DFT results

| compound | space group | system | lab value | theory | remark | result |
|---|---|---|---|---|---|---|
| Ta3WC4 | R-3m | -2% uniaxial strain along [0001] | - | GGA-PBEsol | - | calculated band-gap energy 0.00 eV |
| SrPt2Si2 | P4/nmm | (100)-oriented surface | - | r²SCAN | - | surface energy σ 1.00 J/m² |
| BaSrTiHfO6 | I-4 | +2% biaxial strain in the (110) plane | - | GGA-PBEsol | - | strain energy per atom 10.84 meV atom⁻¹; average in-plane normal stress (+ tensile, − compressive) 6.441 GPa |
| SrAlP | P4/nmm | - | - | SevenNet-l3i5 (machine-learned potential) | - | lowest ω_opt(Γ) (< 0 if imaginary) 51.85 cm⁻¹ |
| CuSnCl3 | R3c | - | - | r²SCAN+rVV10 | - | magnetization M 0.00 μ_B/atom |
| Co4NiPt | P2_1/m | - | - | r²SCAN | - | ρ_calc 11.73 g/cm^3; formation energy with respect to competing phases 16 meV atom⁻¹; cohesive energy (E_coh) 4.94 eV per atom; electronic density of states at the Fermi level N(EF) 0.58 per eV per atom |
| Ti2CS | P63/mmc | at 2.5 GPa | Ti2CS (MAX phase, P63/mmc) at ambient pressure: band gap = 0 eV (a metal, no gap) | LDA | - | calculated band-gap energy 0.00 eV |
| YAgSe2 | I41/amd | - | - | HSE06 | - | E_f -1.39 eV per atom |
| CdZnSe2 | P-4m2 | - | - | r²SCAN | - | cell volume per atom 25.6 Å³ per atom |
| K4NO4(NO3) | Cm | - | - | HSE06 | - | calculated minimum direct band gap 2.62 eV |
| Cs2MoO(P2O7) | Pba2 | - | - | r²SCAN+U | - | ρ_calc 4.04 g/cm^3 |
| Pb(OH)4 | P2_1 | ISPIN = 1 | - | r²SCAN+rVV10 | - | ρ_calc 5.59 g/cm^3; cohesive energy (E_coh) 3.66 eV per atom |
| lead chloride iodide | R-3m | - | - | r²SCAN+rVV10 | - | cell volume per atom 35.7 Å³ per atom |
| thorium oxysulfide | P4/nmm | temperature: 300 | - | Boltzmann equation in PET-MAD, on a structure that the potential relaxed and DFT didn't | - | average phonon thermal conductivity at 300 K from Boltzmann transport with an ML potential 9.83 W m⁻¹ K⁻¹; phonon thermal conductivity in the direction of highest conductivity at 300 K from Boltzmann transport calculations with an ML potential 12.17 W m⁻¹ K⁻¹; smallest principal value of the MLIP-based BTE lattice thermal conductivity tensor at 300 K 5.16 W m⁻¹ K⁻¹; lattice thermal conductivity anisotropy ratio κ_max/κ_min at 300 K (BTE, machine-learned potential) 2.36; direction-averaged LTC in the isotopically pure limit at 300 K (MLP-based phonon BTE) 9.88 W m⁻¹ K⁻¹; average phonon linewidth-to-frequency ratio at 300 K from the Boltzmann transport equation with a machine-learned interatomic potential 1.0 % |
| InSe, doped with 10^17.7 cm⁻³ Cd, grown at 650 °C with anion share 0.78 | - | - | - | HSE06 defect energies with PBEsol spin-orbit shift | - | acceptor energy level 0.137 eV |
| MgGeAs | Cmcm | - | - | r²SCAN | - | magnetization M 0.00 μ_B/atom |
| zinc-blende copper(I) bromide | - | (111) plane strained biaxially by -1% | unstrained CuBr (zincblende, F-43m): band gap = 3.1 eV (low-temperature data where available) | GGA-PBE | - | calculated smallest valence-to-conduction band gap at the same k-point 0.426 eV |
| La3Ni2Zn6 | Immm | - | - | GGA-PBE | - | magnetization M 0.00 μ_B/atom |
| CuCo2O3 | P3m1 | - | - | HSE06 | - | E_f -1.15 eV per atom |
| YSi2 | P6/mmm | - | - | r²SCAN, harmonic | - | r2SCAN-calculated lowest optical vibrational frequency at Γ (minus sign for imaginary modes) 119 cm⁻¹; highest optical phonon frequency at the Gamma point calculated with r2SCAN without LO/TO splitting 415 cm⁻¹; r2SCAN minimum phonon frequency ω_min over cell-doubling modes (< 0 if imaginary) 61 cm⁻¹; phonon cutoff frequency from r2SCAN 436 cm⁻¹ |
| Hf2Au | I4/mmm | (001) plane strained biaxially by +2.4% | - | PBE+rVV10L | - | D(E) averaged from about 0.2 eV below to about 0.2 eV above EF 0.441 states/eV per atom; ⟨vF⟩ 4.074 10⁵ m/s; strain energy per atom 9.758 meV atom⁻¹; average in-plane normal stress (+ tensile, − compressive) 3.135 GPa |
| sodium tantalate | R3c | - | - | GGA-PBEsol | - | mean high-frequency relative permittivity 5.276; long-wavelength index of refraction (isotropic average) 2.297; birefringence (ne − no) 0.016 |
| Ge:Ga,Sn grown at 900 °C with [Ga] = 10^19.92 cm⁻³ and [Sn] = 10^20 cm⁻³ | - | - | - | VASP (PBEsol) | an upper limit | log₁₀(compensating charge density/cm⁻³) 12 |
| rock-salt strontium sulfide | - | - | smallest direct gap = 4.83 eV (NaCl type, single crystal, 2 K, direct gap at X point) | LAK | - | calculated smallest valence-to-conduction band gap at the same k-point 3.610 eV |
| K2BaO2 | I-42d | - | - | HSE06 | - | calculated band-gap energy 2.99 eV |
| calcite-type magnesium carbonate | - | (10-10) plane strained biaxially by +1.6% | unstrained MgCO3 (R-3c): volume = 9.32 Å³/atom (diffraction) | PET-MAD-S 1.6 (machine-learned potential) | - | cell volume per atom 9.5 Å³ per atom |
| barium nickel fluoride | Cmc2_1 | - | - | r²SCAN+U fit to orders | - | magnon bandwidth from energy mapping 29 meV; paramagnetic Curie temperature θp by total-energy mapping of magnetic orders -117 K; spin-wave velocity vsw from exchange constants fitted to different magnetic orders 14.9 km s⁻¹; Néel temperature in the mean-field approximation from a fit to the energies of magnetic configurations 113 K |
| Cs2Mg4In2P3 | I4/mmm | - | - | LDA | - | magnetization M 0.00 μ_B/atom |
| magnesium antimonide | P-3m1 | at 3 gigapascals | - | GGA-PBEsol | - | volume change -5.678 % |
| CdMgS2 | R3m | - | - | GGA-PBEsol | - | ρ_calc 3.526 g/cm^3; average distance from each atom to its closest neighbor 2.466 angstrom; unit cell dimension a 4.066 angstrom; lattice constant c 19.82 angstrom; avg. NN distance at the Mg site (4 neighbors) 2.457 angstrom |
| SiO(SO4) | I422 | - | - | r²SCAN | - | magnetization M 0.00 μ_B/atom |
| scandium arsenide | Fm-3m | - | - | PET-OMat, quasi-harmonic to first order (on a structure that the potential relaxed and DFT didn't) | - | average linear thermal expansion coefficient at 300 K (machine-learning potential) 12.0 ppm/°C; linear thermal expansivity α averaged over 300–1000 K with a machine-learned force field 12.7 ppm/°C; Grüneisen γ (300 K, ML potential) 1.58; a-axis CTE at 300 K (MLIP) 12.0 ppm/°C; MLIP-predicted axial thermal expansion coefficient αb at 300 K 12.0 ppm/°C; coefficient of linear thermal expansion parallel to c at 300 K (machine learning force field) 12.0 ppm/°C |